First-principles data

Within r2SCAN+rVV10, SiAlO<sub>x</sub>N<sub>y</sub> glass (Si:Al = 70:30, O:N = 85:15) (remark: a learned potential made the glass) is found to have a mean Born effective charge (BEC) on aluminum atoms of 2.71 e, a mean Born effective charge (BEC) on nitrogen atoms of -2.03 e, a mean Born effective charge (BEC) on oxygen atoms of -1.73 e and a mean Born effective charge (BEC) on silicon atoms of 3.20 e.

Within r²SCAN, the Co-Ni-Zn compound CoNi<sub>2</sub>Zn [Pmmm] is found to have an Im ε<sub>inter</sub> at ħω = 0.5 eV of 44, an Im ε<sub>inter</sub> at ħω = 0.75 eV of 42, an Im ε<sub>inter</sub> at ħω = 1 eV of 45, an Im ε<sub>inter</sub> at ħω = 1.25 eV of 36, an Im ε<sub>inter</sub> at ħω = 1.5 eV of 28 and an Im ε<sub>inter</sub> at ħω = 2 eV of 18.

cesium platinide (Cs<sub>2</sub>Pt) [P6<sub>3</sub>/mmc] (ISPIN = 1) was studied in r2SCAN+rVV10, where its volume equals 36.0 Å³/atom.

Within r²SCAN, the Y-Pt-Au compound YPt<sub>2</sub>Au [P4/mmm] is found to have a ΔH<sub>f</sub> of -0.96 eV per atom.

Within optB86b-vdW, CoPt3Si8 [Cmmm] is found to have a volume of 15.3 Å³/atom.

Conduction-band electrons in InTa(PO<sub>4</sub>)<sub>2</sub> [C2/m] was studied in HSE06 + SOC, where its Seebeck coefficient S at T = 600 K and doping concentration 1e+18 cm⁻³ equals -704 uV/K, its Seebeck coefficient S at T = 600 K and doping concentration 1e+19 cm⁻³ equals -506 uV/K, its Seebeck coefficient S at T = 600 K and doping concentration 1e+20 cm⁻³ equals -310 uV/K and its Seebeck coefficient S at T = 600 K and doping concentration 1e+21 cm⁻³ equals -126 uV/K.

Within r2SCAN+rVV10, La8As4Se3S [R-3m] is found to have a Drude plasma frequency of 3.96 eV, an rms electron group velocity at E<sub>F</sub> of 6.73 ×10⁵ m/s and a product of resistivity and mean free path of 21.9 ×10⁻¹⁶ Ω m².

Within r²SCAN, CeNiGe [P63/mmc] is found to have an average Bader volume of Ce of 19.9 Å3, an average Bader volume of Ni of 16.3 Å3 and an average Bader volume of Ge of 21.3 Å3.

Within r2SCAN with HSE06 band edges, an interstitial Ti atom (Ti<sub>i</sub>) in zinc-blende cadmium sulfide (remark: further charges may be stable) is found to have a no-phonon line energy for hole trapping by the defect in charge state +2 of 1.16 eV, a d<sub>FC</sub> (hole capture, initial charge state +2) of 0.65 eV, a mean phonon energy ħω for hole capture at q = +2 of 33 meV, a lower bound on the Huang–Rhys factor S for hole capture in charge state +2 of 19.6 and a free-to-bound emission peak (radiative hole capture, initial q = +2) of 0.52 eV.

Sc on the Ca site (ScCa) in orthorhombic calcium hydride was studied in r2SCAN with HSE06 band edges (remark: further charges may be stable), where its number of unpaired spins in charge state +1 equals 0.00 and its number of unpaired spins in charge state 0 equals 1.

Within GGA-PBEsol, tin nitride (Sn<sub>3</sub>N<sub>4</sub>) [Pnma] is found to have a m<sub>e</sub>* of 0.10 m_e.

Within r2SCAN+rVV10, CsHg5Cl11 [C2/m] is found to have a root-mean-square displacement of cesium atoms along a at 298 K of 0.198 angstrom, a square root of the b-axis mean-square displacement of Cs at 298 K of 0.173 angstrom, a r.m.s. amplitude of thermal vibration of Cs along the c-axis at T = 298 K of 0.136 angstrom, a root-mean-square displacement of mercury atoms along a at 298 K of 0.171 angstrom, a square root of the b-axis mean-square displacement of Hg at 298 K of 0.193 angstrom and a r.m.s. amplitude of thermal vibration of Hg along the c-axis at T = 298 K of 0.173 angstrom.

the vanadium tungsten antimonide VWSb [I4/mmm] was studied in r2SCAN + SOC, where its MAE per unit volume equals -1.54 MJ/m³ and its anisotropy energy E<sub>ani</sub> equals -0.55 meV per magnetic atom.

zinc-blende GaAs [F-43m] (+1.5% shear strain between [110] and [001]) was studied in LDA, where its computed electronic band gap equals 0.39 eV. When unstrained GaAs (zincblende, F-43m) is measured, the band gap is 1.43 eV.

Within RPA+ on r2SCAN's orbitals, C hopping between interstitial positions in zinc-blende ZnTe (2- charge state) (remark: this method missed its lab check) is found to have a barrier to long-range migration in 3D of 1.02 eV.

the Au-In compound Au<sub>3</sub>In [Pm-3m] was studied in r²SCAN, where its minimum Au–Au interatomic distance equals 2.96 angstrom and its shortest Au–In bond length equals 2.96 angstrom.

the niobium nickel silicide NbNi<sub>12</sub>Si<sub>3</sub> [P4/mmm] was studied in r²SCAN, where its Im ε<sub>inter</sub> at ħω = 3 eV equals 15 and its Im ε<sub>inter</sub> at ħω = 5 eV equals 8.0.

Within r²SCAN, TlBS<sub>3</sub> [P2<sub>1</sub>/c] is found to have an EFG V<sub>zz</sub> (Tl) of 9.12 ×10²¹ V/m², a Tl-site field-gradient asymmetry parameter of 0.96, an EFG V<sub>zz</sub> (B) of -0.33 ×10²¹ V/m², a B-site field-gradient asymmetry parameter of 0.36, a magnitude of e²qQ/h at the B site of 0.324 MHz and a max. NQR freq. (B) of 0.165 MHz.

Within HSE06+D3, tungstenite (tungsten disulfide) [P6<sub>3</sub>/mmc] (remark: without LO-TO splitting) is found to have an ω<sub>max</sub>(Γ) of 460 cm^-1. In experiments on it, the highest zone-centre phonon is 438 cm⁻¹ (at 300 K, by infrared reflectance, on a pressed pellet).

Within r²SCAN, SiO2 [I-43m] is found to have a specific heat at constant volume at 298 K of 0.734 J/(g K).

Ca3YMn3O3(BO3)4 [Pm, no. 6] was studied in r2SCAN+U, where its m<sub>e</sub>* equals 4.20 m_e.

A vacant Y site (VY) in Y<sub>6</sub>SeO<sub>12</sub> [R-3] (in equilibrium with the host's decomposition products) was studied in r2SCAN with HSE06 band edges, where its E<sub>f</sub>(q = +3, E<sub>F</sub> = E<sub>VBM</sub>) equals 1.43 eV, its E<sub>f</sub>(q = +2, E<sub>F</sub> = E<sub>VBM</sub>) equals 2.19 eV, its E<sub>f</sub>(q = +1, E<sub>F</sub> = E<sub>VBM</sub>) equals 3.30 eV, its E<sub>f</sub>(q = 0, E<sub>F</sub> = E<sub>VBM</sub>) equals 4.82 eV, its E<sub>f</sub>(q = -1, E<sub>F</sub> = E<sub>VBM</sub>) equals 6.42 eV and its E<sub>f</sub>(q = -2, E<sub>F</sub> = E<sub>VBM</sub>) equals 8.20 eV.

the indium tin bromide In<sub>2</sub>SnBr<sub>6</sub> [R3] was studied in r2SCAN+rVV10, where its Br 4p orbital occupancy per atom equals 5.3 and its occupied Br 4p band center relative to the valence band maximum equals -2.18 eV.

SrGeSe2 [Pmc21] was studied in r2SCAN and r2SCAN+rVV10 (remark: signs depend on the cell's orientation), where its Pockels coefficient r<sub>51</sub> equals 4.92 pm/V, its Pockels coefficient r<sub>33</sub> equals 4.08 pm/V, its Pockels coefficient r<sub>13</sub> equals 1.84 pm/V, its Pockels coefficient r<sub>42</sub> equals 0.73 pm/V and its Pockels coefficient r<sub>23</sub> equals -0.25 pm/V.

Within r²SCAN, Sr<sub>2</sub>Sb<sub>2</sub>O<sub>5</sub> [Pnma] is found to have an E_above_hull of 0.0 meV atom⁻¹, an energy of cohesion of 4.85 eV per atom, a crystallographic density D<sub>x</sub> of 5.02 g cm⁻³ and a SOC-corrected formation energy of -2.305 eV per atom.

the Au-Zn-In compound Au<sub>4</sub>Zn<sub>2</sub>In [Cmcm] was studied in r²SCAN, where its Au 5d PDOS at E<sub>F</sub> (states/eV/Au atom) equals 0.070, its Zn 3d PDOS at E<sub>F</sub> (states/eV/Zn atom) equals 0.006, its In 5s PDOS at E<sub>F</sub> (states/eV/In atom) equals 0.11 and its In 5p PDOS at E<sub>F</sub> (states/eV/In atom) equals 0.38.

Cl on the S site (ClS) in zinc-blende ZnS [F-43m] was studied in r²SCAN (remark: the host may rearrange around Cl_S(-1); at or just beyond a band edge in HSE06), where its E(−1/+1) - E<sub>VBM</sub> equals 2.84 eV.

Within r²SCAN, the La-Y-Ni compound LaYNi<sub>10</sub> [Pmmm] is found to have a La 5d PDOS at E<sub>F</sub> (states/eV/La atom) of 0.25, a La 4f PDOS at E<sub>F</sub> (states/eV/La atom) of 0.044, an Y 4d PDOS at E<sub>F</sub> (states/eV/Y atom) of 0.25 and a Ni 3d PDOS at E<sub>F</sub> (states/eV/Ni atom) of 0.67.

Within r2SCAN+rVV10 with HSE06 band edges, an interstitial H atom (H<sub>i</sub>) in Ge<sub>3</sub>Sb<sub>2</sub>O<sub>9</sub> [P6<sub>3</sub>/m] (at the chemical potential limit most favorable to the defect) is found to have a formation energy for E<sub>F</sub> in the middle of the band gap of 0.95 eV.

L12 TiPd<sub>3</sub> was studied in r²SCAN, where its ΔH<sub>f</sub> equals -0.66 eV per atom. Experimentally, TiPd3 (P63/mmc) has a formation enthalpy of -260 kJ/mol (powder, direct synthesis calorimetry).

the lead titanium oxide Pb<sub>8</sub>Ti<sub>8</sub>O<sub>23</sub> [Pm] was studied in r2SCAN+U, where its incompressibility equals 63 GPa.

Within GGA-PBEsol, the nickel cobalt germanide NiCoGe [P6<sub>3</sub>/mmc] is found to have a crystallographic density D<sub>x</sub> of 9.349 g cm⁻³, an average nearest-neighbour interatomic distance of 2.353 angstrom, a length of lattice vector a of 3.966 angstrom, a unit cell dimension c of 4.961 angstrom and an average distance from the Ni site to its 14 nearest neighbors of 2.587 angstrom.